First-principles data

At the HSE level, orthorhombic VCs2I3F (Immm) (+1% [010] uniaxial strain) shows a lowest q = 0 optical phonon frequency ν_opt (minus sign if imaginary) of 27.55 cm-1.
At the SevenNet-l3i5 (machine-learned potential) level, MnNi15 (Pm-3m) shows a lowest q = 0 optical phonon frequency ν_opt (minus sign if imaginary) of -85.08 cm-1.
According to GGA-PBEsol, orthorhombic ordered Mg0.6Zn0.4Se0.4Te0.6 (Imm2) has a lowest q = 0 optical phonon frequency ν_opt (minus sign if imaginary) of 32.98 cm-1, an average ε∞ of 6.417 and an orientationally averaged refractive index in the long-wavelength limit of 2.533.
At the GGA-PBEsol level, ScInN2 (R-3m) (at 5 GPa) shows a lowest q = 0 optical phonon frequency ν_opt (minus sign if imaginary) of 144.1 cm-1, a direction-averaged lattice contribution to the thermal conductivity at 300 K of 15.97 W/(m·K), a phonon thermal conductivity κph in the plane normal to c at 300 K of 16.67 W/(m·K), a c-axis κ_lat at 300 K of 14.57 W/(m·K) and a mean κ_lat of the monoisotopic crystal at T = 300 K of 15.99 W/(m·K).
According to PET-MAD-S 1.6 (machine-learned potential), Ti3Ir2CuGaAl2 (Amm2) has a lowest q = 0 optical phonon frequency ν_opt (minus sign if imaginary) of 89.77 cm-1.
At the PET-OMAD-S (machine-learned potential) level, stannite-type CdCu2SiTe4 ((001) in-plane biaxial strain of +1%) shows a lowest q = 0 optical phonon frequency ν_opt (minus sign if imaginary) of 41.50 cm-1.
At the r²SCAN level, orthorhombic B3AlSb3As (Amm2) (at 1.5 GPa) shows a lowest q = 0 optical phonon frequency ν_opt (minus sign if imaginary) of 79.23 cm-1.
According to r²SCAN, rhombohedral Ni2PdGe4 (R-3m) (+4.5% biaxial strain in (0001), no Poisson relaxation) has a lowest q = 0 optical phonon frequency ν_opt (minus sign if imaginary) of 50.19 cm-1.
According to PET-OMat-S (machine-learned potential), Ga2In2N3As (Cm) has a lowest q = 0 optical phonon frequency ν_opt (minus sign if imaginary) of 47.75 cm-1.
At the PET-OMat-S (machine-learned potential) level, hexagonal Lu2MgN (P63/mmc) shows a lowest q = 0 optical phonon frequency ν_opt (minus sign if imaginary) of 20.84 cm-1.
At the MACE-MPA-0 (machine-learned potential) level, monoclinic Al2BNP2 (Cm) shows a lowest q = 0 optical phonon frequency ν_opt (minus sign if imaginary) of 171.8 cm-1.
At the HSE level, orthorhombic PbSc (Cmcm) shows a lowest q = 0 optical phonon frequency ν_opt (minus sign if imaginary) of 35.91 cm-1.
According to GGA-PBEsol, Rb2SnH6 (Fm-3m) has a lowest q = 0 optical phonon frequency ν_opt (minus sign if imaginary) of 77.89 cm-1.
According to SevenNet-l3i5 (machine-learned potential), orthorhombic Sn2HfGeO8 (Cmm2) has a lowest q = 0 optical phonon frequency ν_opt (minus sign if imaginary) of 102.2 cm-1.
According to GGA-PBEsol, trigonal B3GaP4 (P3m1) has a lowest q = 0 optical phonon frequency ν_opt (minus sign if imaginary) of 90.68 cm-1.
At the EAM (force field) level, Co3PdNi2 (P-6m2) shows a lowest q = 0 optical phonon frequency ν_opt (minus sign if imaginary) of 57.33 cm-1.
According to r²SCAN, monoclinic lutetium sesquioxide (C2/m) has a lowest q = 0 optical phonon frequency ν_opt (minus sign if imaginary) of 51.24 cm-1, an average ε∞ of 4.152 and an orientationally averaged refractive index in the long-wavelength limit of 2.038. Experiment gives Lu2O3 (Ia-3) an electronic permittivity of 4 and a refractive index of 1.9349 (at 589 nm).
At the r²SCAN level, CaFe2O4-type strontium indium oxide (-3% biaxial strain in (010), no Poisson relaxation) shows a lowest q = 0 optical phonon frequency ν_opt (minus sign if imaginary) of 80.08 cm-1, an average ε∞ of 4.123 and an orientationally averaged refractive index in the long-wavelength limit of 2.031.
At the rVV10 level, SeO2 (P42/mbc) (+1.5% shear strain between [110] and [001]) shows a lowest q = 0 optical phonon frequency ν_opt (minus sign if imaginary) of 26.84 cm-1.
According to PET-OMat-S (machine-learned potential), trigonal TaHf5SiC3 (P3m1) has a lowest q = 0 optical phonon frequency ν_opt (minus sign if imaginary) of -39.55 cm-1.
According to r²SCAN, tetragonal CuTiHf (I4mm) (+3% [100] uniaxial strain) has a lowest q = 0 optical phonon frequency ν_opt (minus sign if imaginary) of 136.5 cm-1.
According to r²SCAN, cubic InSr3O (Pm-3m) ((001) in-plane biaxial strain of -1%) has a lowest q = 0 optical phonon frequency ν_opt (minus sign if imaginary) of 85.25 cm-1, an ab-plane electron-phonon resistivity at 300 K of 63.41 uOhm cm, a phonon-limited electrical resistivity ρc at 300 K of 71.33 uOhm cm, an EPC constant λ of 0.439 and an electron MFP at 300 K of 4.377 nm.
At the HSE level, ZrCoAs (F-43m) (+1.2% biaxial strain in the (001) plane) shows a lowest q = 0 optical phonon frequency ν_opt (minus sign if imaginary) of 215.1 cm-1.
At the GGA-PBEsol level, BiSbO3 (Pna21) (+3% uniaxial strain along [100]) shows a lowest q = 0 optical phonon frequency ν_opt (minus sign if imaginary) of 33.41 cm-1, an average ε∞ of 5.707 and an orientationally averaged refractive index in the long-wavelength limit of 2.389.
At the GGA-PBEsol level, hexagonal ordered CuIn0.5Ga0.5O2 (P-6m2) shows a lowest q = 0 optical phonon frequency ν_opt (minus sign if imaginary) of 26.71 cm-1, a direction-averaged lattice contribution to the thermal conductivity at 300 K of 10.97 W/(m·K), a phonon thermal conductivity κph in the plane normal to c at 300 K of 8.736 W/(m·K), a c-axis κ_lat at 300 K of 15.45 W/(m·K) and a mean κ_lat of the monoisotopic crystal at T = 300 K of 11.09 W/(m·K).
At the r²SCAN level, tetragonal B2NP (P-4m2) (at 4 GPa) shows a lowest q = 0 optical phonon frequency ν_opt (minus sign if imaginary) of 428.1 cm-1.
According to GGA-PBEsol, tetragonal ZnMnSi (P4/nmm) (remark: not the ground state) has a lowest q = 0 optical phonon frequency ν_opt (minus sign if imaginary) of 114.2 cm-1.
According to rev-vdW-DF2, 2H-stannic sulfide (P-3m1) has a lowest q = 0 optical phonon frequency ν_opt (minus sign if imaginary) of 194.2 cm-1, a direction-averaged lattice contribution to the thermal conductivity at 300 K of 9.502 W/(m·K), a phonon thermal conductivity κph in the plane normal to c at 300 K of 13.18 W/(m·K) and a mean κ_lat of the monoisotopic crystal at T = 300 K of 9.688 W/(m·K). Measurements on SnS2 (P-3m1) find a thermal conductivity of 3.45 W/(m K) (nanostructure, 16 nm, in the basal plane, 295 K, microfabricated thermoelectric measurement platform).
According to BLYP+D3, rhombohedral ordered Cs0.5K0.5Br (R-3m) (at 3 GPa) has a lowest q = 0 optical phonon frequency ν_opt (minus sign if imaginary) of 66.87 cm-1.
At the MEAM (force field) level, orthorhombic Ni3Fe4Mn (Pmm2) shows a lowest q = 0 optical phonon frequency ν_opt (minus sign if imaginary) of 25.81 cm-1.
According to r²SCAN, Li2InGaSe4 (I-4) has a lowest q = 0 optical phonon frequency ν_opt (minus sign if imaginary) of 69.70 cm-1, an average ε∞ of 5.339, an orientationally averaged refractive index in the long-wavelength limit of 2.311 and a ne − no of 0.082.
At the GGA-PBEsol level, orthorhombic NiZnRuTa (Pmmm) shows a lowest q = 0 optical phonon frequency ν_opt (minus sign if imaginary) of 132.6 cm-1, an EPC constant λ of 0.325 and an electron MFP at 300 K of 5.987 nm.